First-principles data

According to DFT-HSE06, CoIr3 (P63/mmc) has a computed Eg of 0.00 eV. According to DFT-HSE06, rhombohedral O4 Si1 Zn2 (No. 148) has a computed Eg of 4.78 eV. Measurements on it find a band gap of 5.4 eV (willemite). At the DFT-PBEsol level, orthorhombic Al5 In1 P6 (No. 21) (on the lattice of InAl5As6) shows a computed Eg of 1.67 eV. According to WC, orthorhombic Ag2 As1 O8 P1 Sr2 (No. 38) has a computed Eg of 1.40 eV. According to DFT-HSE06, triclinic C13H20O6S (No. 2) has a computed Eg of 6.53 eV. At the DFT-HSE06 level, Ag2S (Cmcm) shows a computed Eg of 2.09 eV. When Ag2S (P21/c) is measured, the band gap is 1.0 eV (300 K). According to r2SCAN+U, Sc2GaTiO5 (P2/c) has a computed Eg of 0.00 eV. According to r2SCAN+U, rhombohedral Br6 Li2 Na1 Np1 (No. 146) has a computed Eg of 2.81 eV. According to DFT-HSE06, rhombohedral In2 Sb1 Sn1 (No. 160) has a computed Eg of 0.00 eV. At the DFT-HSE06 level, trigonal ordered Ba0.5Ca0.5AgP (No. 164) shows a computed Eg of 0.59 eV. According to r2SCAN+SOC, a sheet of TaMo4S10 (Cm) (1 layer) has a computed Eg of 0.00 eV. According to DFT-HSE06, monoclinic Ag2 Si1 Te3 (No. 9) has a computed Eg of 1.11 eV. According to DFT-HSE06, the hexagonal Ga2 Hf1 Pt4 Y1 (11-20) surface (No. 187) (6.4 Å film) has a computed Eg of 0.00 eV. According to r2SCAN+rVV10, rhombohedral Pu3 S8 Sc1 Tl3 (No. 166) has a computed Eg of 0.00 eV. According to DFT-HSE06, tetragonal Ba1 H6 Mg2 (No. 123) has a computed Eg of 3.48 eV. According to DFT-r2SCAN, tetragonal Cu4 Pt1 Sc5 (No. 123) has a computed Eg of 0.00 eV. According to r2SCAN+D3(BJ), triclinic C4H10N4O2 (No. 2) (at 1 GPa) (remark: doubtful: the cells may differ in a second way, such as a distortion that only some of them made, so their differences needn't come from the stated change) has a computed Eg of 5.20 eV. At the LC-ωPBE level, BaSrCa4SeTe5 (C2/m) (2 + 2 superlattice) shows a computed Eg of 6.67 eV. According to DFT-HSE06, LiPr4Ge4 (Pnma) (remark: 4f levels left out) has a computed Eg of 0.00 eV. At the DFT-HSE06 level, trigonal Cu2 F9 Na1 Rb3 (No. 164) shows a computed Eg of 0.98 eV. According to DFT-HSE06, monoclinic O10 Os2 Pr3 (No. 12) (remark: 4f levels left out) has a computed Eg of 0.00 eV. At the DFT-r2SCAN level, tetragonal Ba2 Ca1 Cu3 O6 (No. 123) shows a computed Eg of 0.00 eV. At the DFT-HSE06 level, Ho2Te5O13 (P-1) (remark: 4f levels left out) shows a computed Eg of 4.17 eV. At the DFT-HSE06 level, the random-alloy phase of GeSn (Sn fraction 0.367) (No. 227) shows a computed Eg of 0.00 eV. According to r2SCAN+rVV10, C22H18N4O4 (P-1) has a computed Eg of 1.37 eV. At the DFT-HSE06 level, the monoclinic As1 I5 Pb4 (100) surface (No. 12) (9.6 Å film) shows a computed Eg of 1.40 eV. According to DFT-HSE06, ZnGeP2 (P-4m2) has a computed Eg of 0.94 eV. Experiment gives ZnGeP2 (I-42d) a band gap of 2.1 eV (single crystal, 300 K). At the DFT-r2SCAN level, SrCuW2O8 (P-1) shows a computed Eg of 1.51 eV. According to DFT-r2SCAN, monoclinic O5 Pu2 (No. 15) has a computed Eg of 0.58 eV. At the DFT-r2SCAN level, orthorhombic Bi1 N1 Zr3 (No. 63) shows a computed Eg of 0.00 eV. At the DSH level, rhombohedral Ag1 C1 N1 S1 (No. 160) shows a computed Eg of 4.88 eV. In the lab, Ag1 C1 N1 S1 (C2/c) shows a band gap of 3.4 eV (powder, nanostructure, diffuse reflectance). At the DFT-HSE06 level, the random-alloy phase of AlN0.933Sb0.067 (No. 186) shows a computed Eg of 2.05 eV.